Compound	Symmetry	System	Method	Remark	Result	measured
Y2IrGa3	Cm	-	r²SCAN	-	energy above the convex hull 36 meV per atom; cohesive energy of the solid 4.81 eV per atom; Fermi-level density of states 0.56 per eV per atom; unrenormalised electronic heat capacity coefficient 7.92 mJ/(mol K²); mass per unit volume 8.13 g/cc; ΔH_f (incl. SOC) -0.828 eV per atom	-
GaTiF6	P-1	-	r²SCAN+U	-	phonon entropy at 50 K 11.2 J/(mol K); phonon entropy at 100 K 44.0 J/(mol K); phonon entropy at 200 K 117.6 J/(mol K); phonon entropy at 298 K 177.6 J/(mol K); phonon entropy at 600 K 303.2 J/(mol K); phonon entropy at 1000 K 401.6 J/(mol K)	-
K2Am3O6	C2/m	-	r²SCAN	-	energy above the convex hull 28 meV per atom; cohesive energy of the solid 5.05 eV per atom; Fermi-level density of states 0.36 per eV per atom; unrenormalised electronic heat capacity coefficient 9.3 mJ/(mol K²); mass per unit volume 7.31 g/cc; ΔH_f (incl. SOC) -2.793 eV per atom	-
a-Fe–Si (65 at.% Fe and 35 at.% Si)	-	-	r²SCAN	a learned potential made the glass	vibrational contribution to the entropy at 300 K 3.13 k_B per atom; ZPE 44.3 meV per atom	-
non-crystalline TiPbNbSiOx (Ti:Pb:Nb:Si = 33:28:20:19)	-	-	r²SCAN+rVV10	a learned potential made the glass; the cells have voids	vibrational contribution to the entropy at 300 K 2.56 k_B per atom; ZPE 72.5 meV per atom	-
IrCo2AgAl4	R-3m	-	PBEsol+DMFT	-	linear specific heat coefficient γ 20.472 mJ/(mol K²)	-
MgVIr4Ga2	P4/mmm	-	PBEsol+DMFT	-	linear specific heat coefficient γ 35.536 mJ/(mol K²)	-
RhPt5	P4/mmm	-	PBEsol+DMFT	-	linear specific heat coefficient γ 29.712 mJ/(mol K²)	-
BaY2Te4	Pnma	-	r²SCAN+rVV10	-	phonon entropy at 50 K 54.6 J/(mol K); phonon entropy at 100 K 137.9 J/(mol K); phonon entropy at 200 K 246.4 J/(mol K); phonon entropy at 298 K 313.6 J/(mol K); phonon entropy at 600 K 434.0 J/(mol K); phonon entropy at 1000 K 522.9 J/(mol K)	-
V4C3	Cmmm	-	r²SCAN	-	energy above the convex hull 64 meV per atom; cohesive energy of the solid 6.51 eV per atom; Fermi-level density of states 0.61 per eV per atom; unrenormalised electronic heat capacity coefficient 10.01 mJ/(mol K²); mass per unit volume 5.77 g/cc	-
scandium monogermanide (ScGe)	Cmcm	-	r²SCAN, harmonic	-	upper-to-lower edge frequency ratio of the lowest phonon band gap (r2SCAN, 1 if no gap) 1; zero-point energy (r2SCAN) 34.7 meV per atom; DFT (r2SCAN) vibrational entropy at T = 298 K 59.8 J/(mol K)	-
Ti4Pd5	P63/mcm	-	r²SCAN	-	energy above the convex hull 68 meV per atom; cohesive energy of the solid 4.88 eV per atom; Fermi-level density of states 0.84 per eV per atom; unrenormalised electronic heat capacity coefficient 17.91 mJ/(mol K²); mass per unit volume 8.59 g/cc	-
Al5C3N	P6_3/mmc	-	r²SCAN	-	300 K volume 11.22 Å^3/atom; theoretical density at a temperature of 300 K 3.04 g/cc; static-lattice bulk modulus 180 GPa; modulus of hydrostatic compression at a temperature of 0 K 175 GPa; modulus of hydrostatic compression at a temperature of 300 K 173 GPa; heat capacity at constant pressure (T = 300 K) 148.5 J/(mol K)	Al5C3N (P63mc): volume 11.22 Å³/atom (diffraction), density 3.039 g/cm³ (X-ray density, X-ray diffraction)
Hf3PtC	Cmcm	-	r²SCAN	-	energy above the convex hull 0.0 meV per atom; cohesive energy of the solid 7.46 eV per atom; Fermi-level density of states 0.47 per eV per atom; unrenormalised electronic heat capacity coefficient 5.60 mJ/(mol K²); mass per unit volume 14.51 g/cc; ΔH_f (incl. SOC) -0.990 eV per atom	-
Fe2PdAu	P4/mmm	-	r²SCAN	-	energy above the convex hull 51 meV per atom; cohesive energy of the solid 4.25 eV per atom; Fermi-level density of states 0.57 per eV per atom; unrenormalised electronic heat capacity coefficient 5.36 mJ/(mol K²); mass per unit volume 12.05 g/cc; ΔH_f (incl. SOC) -0.049 eV per atom	-
WMo2	Fmmm	on the lattice of NbMo2	PBEsol+DMFT	-	linear specific heat coefficient γ 4.266 mJ/(mol K²)	-
Hf3Zr3Sn2	Pmmm	-	r²SCAN	-	energy above the convex hull 85 meV per atom; cohesive energy of the solid 5.66 eV per atom; Fermi-level density of states 0.83 per eV per atom; unrenormalised electronic heat capacity coefficient 15.68 mJ/(mol K²); mass per unit volume 9.91 g/cc; ΔH_f (incl. SOC) -0.327 eV per atom	-
dwornikite (NiSO4·H2O)	-	-	r²SCAN+U	-	constant-volume heat capacity at 50 K 17.1 J/(mol K); constant-volume heat capacity at 100 K 49.5 J/(mol K); constant-volume heat capacity at 200 K 95.4 J/(mol K); constant-volume heat capacity at 298 K 125.1 J/(mol K); constant-volume heat capacity at 600 K 172.8 J/(mol K); constant-volume heat capacity at 1000 K 196.2 J/(mol K)	heat capacity 160 J/(mol K) for NiSO4(H2O) (289 to 373 K, mean over 16-100 C)
SrYO(BO3)	Pnma	-	r²SCAN	-	constant-volume heat capacity at 50 K 20.3 J/(mol K); constant-volume heat capacity at 100 K 56.7 J/(mol K); constant-volume heat capacity at 200 K 100.8 J/(mol K); constant-volume heat capacity at 298 K 123.9 J/(mol K); constant-volume heat capacity at 600 K 154.7 J/(mol K); constant-volume heat capacity at 1000 K 166.6 J/(mol K)	-
BaTaF7	Pa-3	-	r²SCAN	-	constant-volume heat capacity at 50 K 47.7 J/(mol K); constant-volume heat capacity at 100 K 94.5 J/(mol K); constant-volume heat capacity at 200 K 156.6 J/(mol K); constant-volume heat capacity at 298 K 186.3 J/(mol K); constant-volume heat capacity at 600 K 213.3 J/(mol K); constant-volume heat capacity at 1000 K 220.5 J/(mol K)	-
HfTi2N	Cmmm	-	PET-OMAD-S (machine-learned potential)	-	lowest zone-centre optic mode frequency (negative when imaginary) 140.3 cm⁻¹; isotropically averaged linear thermal expansion coefficient (TEC) at 300 K 8.459 ppm/K; thermodynamic Grüneisen parameter γ_th at 300 K 1.392; molar heat capacity at constant pressure and 300 K 84.72 J/(mol K); absolute entropy at 298.15 K 98.52 J/(mol K)	-
Y2TiRuSi2	P-4m2	-	r²SCAN	-	energy above the convex hull 64 meV per atom; cohesive energy of the solid 5.57 eV per atom; Fermi-level density of states 0.51 per eV per atom; unrenormalised electronic heat capacity coefficient 7.20 mJ/(mol K²); mass per unit volume 5.48 g/cc	-
NiPd2Se6	C2/m	-	r²SCAN+rVV10	-	energy above the convex hull 41 meV per atom; cohesive energy of the solid 3.62 eV per atom; Fermi-level density of states 0.27 per eV per atom; unrenormalised electronic heat capacity coefficient 5.76 mJ/(mol K²); mass per unit volume 6.56 g/cc	-
Mg5Pd5Sb	P3m1	temperature: 300	self-consistent phonons (a learned potential corrected by r²SCAN+rVV10, on DFT's structure as the potential relaxed it when warm)	-	vibrational entropy at 300 K from SCPH with an r2SCAN-corrected machine-learning potential 364 J/(mol K); dynamical stabilization temperature (SCPH, r2SCAN-corrected potential) 0.0 K; anharmonicity score at 300 K for classical nuclei from SCPH with an r²SCAN-corrected ML potential 0.21	-